compound, symmetry, system, functional, remark, result, measured
Rh8Zn5B4, Cmmm, -, r²SCAN, -, bulk modulus 217 GPa, -
Zn2TaN3, Cmc21, Ta-site Ti, r2SCAN with HSE06 band edges, -, transition level above valence band (+3/-1) 0.47 eV; transition level below conduction band (+3/-1) 3.02 eV, -
Ba2PtAg, P21/m, -, r²SCAN, -, mean Bader charge (Ba) 1.18 e; mean Bader charge (Pt) -1.53 e; mean Bader charge (Ag) -0.82 e, -
AgIn5Te8, C2, -, r2SCAN + spin-orbit coupling, -, r2SCAN gap with the coupling 0.41 eV, "AgIn5Te8 (alloy, I-42m): band gap = 0.99 eV (UV-vis absorption)"
LaAcO2Te, Pmmn, -, r2SCAN+rVV10, -, volume 23.2 Å³ per atom, -
Cs2BaW2O8, C2/c, -, r²SCAN, -, shear modulus 15 GPa; Young's modulus 40 GPa, -
Ti2W3N5, Cm, (11-3) surface, r²SCAN, -, surface energy 2.60 J/m², -
Ba2ScGaTe5, Cmc21, -, r2SCAN+rVV10 and r2SCAN, signs depend on the cell's orientation, piezoelectric stress coefficient (e15) 0.08 C/m²; piezoelectric stress coefficient (e24) -0.04 C/m²; piezoelectric stress coefficient (e31) 0.08 C/m²; piezoelectric stress coefficient (e32) 0.33 C/m²; piezoelectric stress coefficient (e33) -0.11 C/m², -
c-Si, -, "neutral vacancy, Si-rich regime", r²SCAN, -, change of net moment 0.0 μB, -
fluorite-type BaF2, -, temp. 300 K, r²SCAN, -, median free path (heat carriers) 50 nm; median speed (heat carriers) 2.3 km/s; median lifetime (heat carriers) 17 ps, -
substitutional S on the Si site at the NiSi(212)/Si(001) interface, -, 1.69×10¹⁴/cm², r²SCAN, a lone dopant may differ; an idealized interface; this method failed its lab check, electron barrier 0.32 eV; hole barrier 0.46 eV, -
tetragonal AlGaAs2(112) [zincblende (110)]/cubic HoNiSb(110) heterostructure, -, -, r2SCAN+rVV10 with HSE06 band edges, 4f levels left out, valence offset (film less substrate) -0.51 eV; conduction offset (film less substrate) 0.83 eV, -
C12H2AgCl2N4, P2/c, -, r2SCAN+rVV10, -, wavelength (dip in reflectance) 590 nm; reflectance (dip in reflectance) 8 %, -
Mg3Fe3(PO4)4, P1, -, r2SCAN+U, -, magnetisation 0.14 T, -
a-In0.59Sn0.23Si0.18O1.7, -, -, r2SCAN+rVV10, a learned potential made the glass, density 6.111 g/cm³; Young's modulus 105.820 GPa; mean coordination of the cations 5.466; mean bond length 2.070 Å; formation energy -2.009 eV/atom, -
PbZn3TeSeS2, Pm, -, PBEsol, -, bulk modulus 49 GPa, -